First-principles data

CuMgF5 (space group No. 71)
functional: DFT-r2SCAN
magnetic moment: 0.00 μB per atom

K3Na2AlF9 (space group No. 164)
functional: DFT-r2SCAN
magnetic moment: 0.07 μB per atom

La5CoRe3O16 (space group No. 2)
functional: r2SCAN+U
magnetic moment: 0.04 μB per atom
experimental value: saturation moment per atom = 0.052 μB (powder, in a saturating field, 2 K, SQUID magnetization at 5 T)

GdSb2O4Cl (space group No. 123)
functional: DFT-r2SCAN
magnetic moment: 0.00 μB per atom

Hf4GaN2 (space group P63/mmc)
functional: DFT-r2SCAN
magnetic moment: 0.00 μB per atom

InSn2ON3 (space group No. 166)
functional: DFT-r2SCAN
magnetic moment: 0.00 μB per atom

Li3MnFeO6 (space group No. 5)
functional: r2SCAN+U
magnetic moment: 0.00 μB per atom

CaSc5Al3 (space group No. 193)
functional: DFT-r2SCAN
magnetic moment: 0.17 μB per atom